r2SCAN+D3(BJ) run on TiPt2S5Se [P3m1, No. 156], -1% isotropic strain within the (0001) plane finished: unit-cell edge length a = 3.491 angstrom, cell parameter along the c axis = 16.43 angstrom, crystal density = 6.486 g cm⁻³, average nearest-neighbour interatomic distance = 2.404 angstrom, shortest bond length from Ti to its first coordination sphere = 2.414 angstrom, distance from Ti to its farthest first-shell neighbor = 2.560 angstrom
r²SCAN run on YB6 [Pm-3m], Re substituting for Y, 1 in 8 (remark: doubtful: a label or description may not fit the structure that was computed) finished: unit-cell edge length a = 4.096 angstrom, average distance from the dopant site to its 24 nearest neighbors = 3.044 angstrom
r²SCAN run on GeSi3 [R3m] finished: unit-cell edge length a = 3.883 angstrom, cell parameter along the c axis = 19.02 angstrom, crystal density = 3.148 g cm⁻³, average nearest-neighbour interatomic distance = 2.364 angstrom, shortest bond length from Si to its first coordination sphere = 2.351 angstrom, distance from Si to its farthest first-shell neighbor = 2.404 angstrom
r²SCAN run on YPt2Pd3 [C2/m], Ir substituting for Pt (next to 6 Pd and 6 Pt), 1 in 12 finished: unit-cell edge length a = 9.796 angstrom, cell parameter along the b axis = 5.654 angstrom, cell parameter along the c axis = 7.818 angstrom, average distance from the dopant site to its 12 nearest neighbors = 2.822 angstrom, per-atom volume change ΔV/V_0 = -0.284 %
HSEsol run on TaCl3 (tantalum trichloride) [C2/m, No. 12] finished: unit-cell edge length a = 6.146 angstrom, cell parameter along the b axis = 9.742 angstrom, cell parameter along the c axis = 6.812 angstrom, β angle = 104.54 deg
r²SCAN run on W3Ti2Si2C7 [R3m, No. 160], uniaxial [0001] strain of -1% finished: unit-cell edge length a = 3.209 angstrom, cell parameter along the c axis = 57.42 angstrom, crystal density = 7.662 g cm⁻³, average nearest-neighbour interatomic distance = 1.964 angstrom, shortest bond length from Ti to its first coordination sphere = 1.973 angstrom, distance from Ti to its farthest first-shell neighbor = 2.135 angstrom
r²SCAN run on cattierite (cobalt disulfide) finished: unit-cell edge length a = 5.527 angstrom [observed: a = 5.52 Å (pyrite type)]
GGA-PBE run on euclase (BeAlSiO4(OH)) finished: unit-cell edge length a = 4.679 angstrom, cell parameter along the b axis = 14.487 angstrom, cell parameter along the c axis = 4.827 angstrom, β angle = 100.37 deg [observed: c = 4.633 Å (euclase, monoclinic, single crystal, 300 K, P21/a setting, single-crystal XRD, on the paper's own axes)]
MS2 run on AsSeI [P2_1/c, No. 14] finished: unit-cell edge length a = 9.291 angstrom, cell parameter along the b axis = 4.141 angstrom, cell parameter along the c axis = 13.696 angstrom, β angle = 133.45 deg
MS2 run on YNiAl2 [Cmcm, No. 63] finished: unit-cell edge length a = 4.014 angstrom, cell parameter along the b axis = 10.222 angstrom, cell parameter along the c axis = 6.829 angstrom
r²SCAN run on IrZnIn2 [P6_3/mmc, No. 194] finished: unit-cell edge length a = 4.442 angstrom, cell parameter along the c axis = 8.609 angstrom
r²SCAN run on Rb2BaZn2S4 [P-1, No. 2] finished: unit-cell edge length a = 4.144 angstrom, cell parameter along the b axis = 8.520 angstrom, cell parameter along the c axis = 8.560 angstrom, crystal density = 3.596 g cm⁻³, average nearest-neighbour interatomic distance = 2.645 angstrom
r²SCAN run on Ag5InSn2 [I4/mmm, No. 139], silicon on the indium site (Si_In), on 1 of 4 sublattice sites finished: unit-cell edge length a = 6.052 angstrom, cell parameter along the c axis = 8.599 angstrom, average distance from the dopant site to its 12 nearest neighbors = 2.980 angstrom, per-atom volume change ΔV/V_0 = -1.017 %
r²SCAN run on Hg2SnGeP4 [I-4, No. 82] finished: unit-cell edge length a = 5.819 angstrom, cell parameter along the c axis = 11.29 angstrom, crystal density = 6.224 g cm⁻³, average nearest-neighbour interatomic distance = 2.421 angstrom
vdW-DF3-opt2 run on C14 GdRu2 finished: unit-cell edge length a = 5.233 angstrom, cell parameter along the c axis = 8.941 angstrom [observed: a = 5.271, c = 8.904 Å (MgZn2 type)]
r2SCAN+rVV10 run on CuSiS2Se [C2/m, No. 12], +1.2% isotropic strain within the (001) plane finished: unit-cell edge length a = 12.88 angstrom, cell parameter along the b axis = 3.428 angstrom, cell parameter along the c axis = 9.501 angstrom, crystal density = 3.731 g cm⁻³, average nearest-neighbour interatomic distance = 2.199 angstrom, shortest bond length from Se to its first coordination sphere = 2.279 angstrom